Cr$_{2}$TaWO$_{8}$ (chromium tantalum tungsten oxide) [#65] by DFT-r2SCAN => computed smallest direct gap 0.57 eV
AlSb (aluminum antimonide), under 8 GPa pressure by HSEsol => computed VBM–CBM gap 1.5 eV [experimental value: AlSb (zincblende, F-43m) at ambient pressure: band gap = 1.58 eV (300 K)]
TlLaMo$_{2}$O$_{8}$ (thallium lanthanum molybdenum oxide) [#126] by DFT-r2SCAN => mean atomic volume 16 A^3/atom
CaNiAs (calcium nickel arsenide) [#194] by r2SCAN, for the best-conducting or the mean polarisation => lowest plasmon excitation energy (polarization-averaged or polarized along the best-conducting direction) 2.96 eV
HgBa$_{3}$Te$_{2}$F$_{4}$ [#119] by rev-vdW-DF2 => mean atomic volume 26 A^3/atom
LiKGeS$_{2}$ [#11] by DFT-r2SCAN => mean atomic volume 24 A^3/atom
Al$_{2}$NP [#115] by PET-OMAD-S (machine-learned potential) => formation enthalpy -0.8 eV atom⁻¹
Tl$_{3}$PbBr$_{5}$ (thallium lead bromide) [#140] by DFT-PBE => formation enthalpy -0.8 eV atom⁻¹
Zn$_{3}$Ba$_{2}$As$_{2}$O$_{2}$ [#139] by r2SCAN with independent particles and r2SCAN's gap => independent-particle electronic dielectric constant 9.05, polarization anisotropy of the absorption onset 0.51 eV
TaNbN2 [C2] by PET-OMAD-S (machine-learned potential) => θ$_{D}$ from the mean sound velocity 606.5 K
PbCdMo2O8 [I-4] by r2SCANh => computed smallest direct gap 3.92 eV, crystal density 6.51 g/cc, ΔE vs. competing phases 20 meV/atom
La$_{3}$Se$_{4}$ (lanthanum selenide) [#220] by r2SCAN+rVV10 => net spin moment 0.0 μ_B/atom
K2AlF5 [P4/mmm] by DFT-r2SCAN => crystal density 2.59 g/cc, cohesive energy per atom 4.73 eV atom⁻¹ [experimental value: K2AlF5 (K2AlF5-3, orthorhombic Pbcn): density = 2.97 g/cm³ (single crystal, 293 K, X-ray density, single-crystal X-ray diffraction)]
TlBa2BiS4 [C2/m] by r2SCAN+rVV10 => mean atomic volume 30 A^3/atom
UBa$_{2}$O$_{2}$F$_{6}$ [#2] by DFT-r2SCAN => formation enthalpy -3.9 eV atom⁻¹
MgSr$_{2}$O$_{2}$Cl$_{2}$ [#11] by r2SCAN+rVV10 => crystal density 3.77 g/cc, ΔE vs. competing phases 158 meV/atom, cohesive energy per atom 4.86 eV atom⁻¹
NiIBr [#186] by r2SCAN+rVV10 => crystal density 5.60 g/cc, ΔE vs. competing phases 25 meV/atom, cohesive energy per atom 3.11 eV atom⁻¹
Ba$_{4}$Ru$_{3}$O$_{10}$ (barium ruthenium oxide) [#64] by DFT-r2SCAN => crystal density 6.69 g/cc, ΔE vs. competing phases -15 meV/atom, cohesive energy per atom 5.43 eV atom⁻¹
intermetallic Fe$_{3}$Ir$_{3}$Ga$_{2}$ [#115], double counting: fixed, kelvin: 600 by PBEsol+DMFT at 600 K with a fixed double counting, paramagnetic => E$_{g}$ (DMFT, paramagnetic) 0.0 eV, largest screened local moment along one axis from paramagnetic DMFT 2.7 Bohr magnetons, largest single-axis instantaneous local moment from dynamical mean-field theory 2.89 Bohr magnetons
rock-salt YTe [#225] by r2SCAN+rVV10 => mean atomic volume 29 A^3/atom [experimental value: volume = 28.57 Å³/atom (diffraction)]
CoAsS [#198] by DFT-HSE06 => computed VBM–CBM gap 1.7 eV [experimental value: CoAsS (cobaltite, Pca21): band gap = 0.75 eV (298 K)]
SrCa$_{8}$P (strontium calcium phosphide) [#164], wavelength: 532, thickness: 10 by DFT-PBEsol => a* -1, b* value 15, chroma C* 15, α$_{sol}$ (flat surface) 39 %, visible light transmission (VLT) at 10 nm film thickness 62 %, energy width of the hyperbolic regime 0.00 eV
CsBiP2O7 [Cm] by DFT-r2SCAN => net spin moment 0.0 μ_B/atom
Cr$_{3}$Si (chromium silicide) [#223] by DFT-r2SCAN => formation enthalpy -0.1 eV atom⁻¹ [experimental value: formation enthalpy = -30 kcal/mol, or -0.325 eV/atom (298 K)]